{"compound": "GdHCl₂", "space_group": "No. 194", "method": "r2SCAN+rVV10", "volume [Å³/atom]": 20.0}
{"compound": "Sr₂PtIn", "space_group": "No. 38", "method": "DFT (r2SCAN)", "volume [Å³/atom]": 31.3}
{"compound": "Pb₄CdTeSe₄", "space_group": "No. 87", "method": "GFN1-xTB (tight binding)", "volume [Å³/atom]": 26.8}
{"compound": "Ce₂PaNp₃P₆", "space_group": "No. 12", "method": "DFT (r2SCAN)", "volume [Å³/atom]": 24.3}
{"compound": "La3ZnIn2", "space_group": "P4/mmm", "method": "PET-OMat-S (machine-learned potential)", "volume [Å³/atom]": 29.5}
{"compound": "GaAlN2", "space_group": "P3m1", "method": "r2SCAN+rVV10", "volume [Å³/atom]": 10.8}
{"compound": "nickel digermanide (NiGe₂)", "space_group": "No. 225", "method": "DFT (r2SCAN)", "volume [Å³/atom]": 15.3}
{"compound": "cadmium tin diphosphide chalcopyrite", "method": "SevenNet-l3i5 (machine-learned potential)", "volume [Å³/atom]": 26.3}
{"compound": "Ag₅Ga", "space_group": "No. 12", "method": "DFT (r2SCAN)", "volume [Å³/atom]": 17.1}
{"compound": "V₂WTe₆", "space_group": "No. 12", "method": "r2SCAN+rVV10", "volume [Å³/atom]": 26.0}
{"compound": "Sc5FeZn4", "space_group": "P4/mmm", "method": "DFT (r2SCAN)", "volume [Å³/atom]": 18.1}
{"compound": "MgCd4Te3S2", "space_group": "Cm", "method": "PET-OMat-S (machine-learned potential)", "volume [Å³/atom]": 31.5}
{"compound": "TiZn₂Si", "space_group": "No. 123", "system": "-1% (001) biaxial strain", "method": "SOGGA", "volume [Å³/atom]": 13.5}
{"compound": "caesium uranate (Cs₂UO₄)", "space_group": "No. 139", "method": "DFT (r2SCAN)", "volume [Å³/atom]": 20.7}
{"compound": "PbNb₂F₁₁", "space_group": "No. 72", "method": "DFT (r2SCAN)", "volume [Å³/atom]": 15.7}
{"compound": "TiTa₄B₆", "space_group": "No. 65", "method": "DFT (r2SCAN)", "volume [Å³/atom]": 10.5}
{"compound": "InSi2P", "space_group": "Pmn21", "method": "r2SCAN+rVV10", "volume [Å³/atom]": 22.5}
{"compound": "Sc₂TaC₂", "space_group": "No. 15", "method": "DFT (PBEsol)", "volume [Å³/atom]": 14.2}
{"compound": "VCo₄Ga₃", "space_group": "No. 65", "system": "ordering with Cmmm symmetry, 42% of pairs unlike", "method": "DFT (PBEsol)", "volume [Å³/atom]": 11.5}
{"compound": "TaSiO₄", "space_group": "No. 143", "method": "DFT (r2SCAN)", "volume [Å³/atom]": 14.1}
{"compound": "La₃BiS₆", "space_group": "No. 148", "method": "r2SCAN+rVV10", "volume [Å³/atom]": 29.4}
{"compound": "CoCu₂", "space_group": "No. 164", "method": "PET-OMat-S (machine-learned potential)", "volume [Å³/atom]": 11.5}
{"compound": "BaTm₂ZnO₅", "space_group": "No. 62", "method": "DFT (PBEsol)", "volume [Å³/atom]": 13.1, "measured": "volume 13.57 Å³/atom (diffraction)"}
{"compound": "ZrPtS3Se", "space_group": "Cm", "method": "PET-OMAD-S+D3(BJ) (machine-learned potential)", "volume [Å³/atom]": 19.0}
{"compound": "LaCo₃Si₂", "space_group": "No. 191", "method": "DFT (r2SCAN)", "volume [Å³/atom]": 14.2}
{"compound": "Rh₄CuNiAl₆", "space_group": "No. 12", "method": "DFT (r2SCAN)", "volume [Å³/atom]": 13.0}
{"compound": "ScZr₄Cu", "space_group": "No. 123", "method": "DFT (r2SCAN)", "volume [Å³/atom]": 21.5}
{"compound": "Mg3Se2S", "space_group": "P-3m1", "method": "DFT (r2SCAN)", "volume [Å³/atom]": 19.4}
{"compound": "osmium digermanide (OsGe₂)", "space_group": "No. 12", "method": "DFT (LDA)", "volume [Å³/atom]": 15.2}
{"compound": "gamma-trititanium pentaoxide", "system": "-1.2% strain applied along the [100] axis", "method": "GFN1-xTB (tight binding)", "volume [Å³/atom]": 9.4, "measured": "unstrained Ti3O5 (C2/c): volume 10.68 Å³/atom (300 K, diffraction)"}
{"compound": "MoZn", "space_group": "No. 139", "system": "+1% (100) biaxial strain", "method": "hybrid DFT (HSE06)", "volume [Å³/atom]": 15.1}
{"compound": "Nb₈Hf", "space_group": "No. 139", "method": "DFT (PBEsol)", "volume [Å³/atom]": 17.9}